Computed values

Crystal, Space group, Case, Functional, Remark, Calculated bandgap energy [eV], experimental value
SbSeBr, P63mc, -, DFT-LDA, -, 0.7, "SbSeBr (Pnma): band gap = 1.92 eV (single crystal, photoconductivity spectrum)"
Al2GaLi3O6, C2/m, -, DFT (r2SCAN), -, 6.2, -
KHg2InSe4, I222, -, hybrid DFT (HSE06), -, 2.2, -
InLuC3N6, R3c, -, hybrid DFT (HSE06), -, 4.1, -
RbAgPuS3, P21/m, -, hybrid DFT (HSE06), -, 0.9, -
tetragonal NbYO4, I41/a, -, GW (G₀W₀@r2SCAN), -, 5.9, "NbYO4 (monoclinic fergusonite, C2/c): band gap = 4.55 eV (powder, UV-vis diffuse reflectance)"
Cr3ScMg2S8, R-3m, -, hybrid DFT (HSE06), -, 2.6, -
Pt3Ni2Au, P4/mmm, at 5 GPa, PBEsol+SOC, -, 0.0, -
K2NiF4-type CdCs2Cl4, I4/mmm, -, hybrid DFT (HSE06), -, 4.5, "CdCs2Cl4 (Ruddlesden-Popper n=1, I4/mmm): optical gap = 4.91 eV (nanostructure, 11 nm, diffuse reflectance UV-vis)"
Ca2Ge2As3P, C2, -, r2SCANh, -, 1.3, -
Pr5O10Te2Br3, C2/m, -, hybrid DFT (HSE06), 4f levels left out, 4.7, -
CsLiS, P4/nmm, -, hybrid DFT (HSE06), -, 3.5, -
CrInTe3, P21/m, -, r2SCAN+rVV10, -, 0.0, -
K2ZnF4, I4/mmm, -, hybrid DFT (HSE06), -, 6.8, -
FeVSi2, Immm, -, hybrid DFT (HSE06), -, 0.0, -
Ag4Cl3F2, C2/c, -, hybrid DFT (HSE06), -, 0.0, -
Yb2O2Se, P-3m1, -, hybrid DFT (HSE06), -, 1.5, -
In2PtGeO6, R3, +1.2% uniaxial strain along [0001], DFT (PBEsol), -, 0.0, -
MnBa3Sb2O6, P-3m1, -, hybrid DFT (HSE06), -, 0.0, -
BiAlO3, C2/m, +2% biaxial strain in the (001) plane, DD-r2SCANH, -, 4.5, -
Sr3SiO, Pnma, -, r2SCAN+rVV10, -, 0.5, "band gap = 0.84 eV (powder, diffuse reflectance)"
CdAu2Ti, Fm-3m, -, v2-sregTM, -, 0.0, -
Zr2PdPtSn2, Pm, -, hybrid DFT (HSE06), -, 0.9, -
SnAg2K2Se4, P2/c, -, hybrid DFT (HSE06), -, 1.8, SnAg2K2Se4 (monoclinic): band gap = 1.8 eV (single crystal)